Calculated properties

DFT (r2SCAN) run on BaO3Sr2 (P-3m1) finished: volume = 18.5 Å³/atom
hybrid DFT (HSE06) run on AlNdO3 perovskite (R-3c) finished: electronic permittivity = 4.07, refractive index = 2.02, birefringence = 0.025, reflectance below the gap = 0.114, electronic polarisability = 6.41 Å³ per formula unit
DFT (r2SCAN) run on MgTiZr (P4/nmm) finished: interband ε2 (3 eV) = 14, interband ε2 (5 eV) = 4.2
DFT (r2SCAN) run on FeH6Mg2 (Fm-3m) finished: rms displacement along one axis at 298 K (Mg) = 0.090 Å, rms displacement along one axis at 298 K (Fe) = 0.063 Å, rms displacement along one axis at 298 K (H) = 0.160 Å
hybrid DFT (HSE06) run on Ti2PtAl3 (Cmmm) finished: lowest optical phonon at the zone centre (negative if imaginary) = 115.2 cm⁻¹
DFT (r2SCAN) run on Ni4B3 on Cd2SeTe(001) finished: interface energy = 1.53 J/m²
DFT (PBEsol) run on AgInTe2 (I-42m), -1% (110) biaxial strain finished: volume = 32.3 Å³/atom; vs experimental value: unstrained AgInTe2 (I-42d): volume 33.02 Å³/atom (diffraction)
DFT (r2SCAN) run on P2RhSrTi (I-4m2) finished: quadrupole coupling size (Ti) = 24.5 MHz, highest NQR line (Ti) = 5.25 MHz, field gradient Vzz (Rh) = 5.01 ×10²¹ V/m², field gradient's asymmetry (Rh) = 0.00, field gradient Vzz (P) = 4.55 ×10²¹ V/m², field gradient's asymmetry (P) = 0.76
DFT (r2SCAN) run on ordered YSi0.5Ge0.5 (Amm2), (3+3) SL finished: density of states within about 0.4 eV of the Fermi level = 0.468 states/eV per atom
DFT (PBEsol) run on BiO2 (C2/c), (110) facet, 15.4 Å thick layer finished: surface energy = 0.93 J/m2
DFT (r2SCAN) run on Au2Dy2Sn (P42/mnm) finished: unscreened plasma energy of free electrons = 3.46 eV, least unscreened plasma energy over polarisations = 2.86 eV, lowest plasmon = 13.67 eV, sunlight absorbed by an opaque piece = 38 %, daylight through a 10 nm film = 20 %, width of hyperbolic range = 0.00 eV
r²SCAN with HSE06 band edges run on α-FeP4 (P21/c), C on P's site, site 4e at 0.49 0.22 0.97 finished: zero phonon line (electron capture at charge 0) = 1.26 eV, relaxation energy (electron capture at charge 0) = 0.34 eV, mean phonon energy (electron capture at charge 0) = 39 meV, lower bound on the Huang Rhys factor (electron capture at charge 0) = 8.8, emission peak if radiative (electron capture at charge 0) = 0.92 eV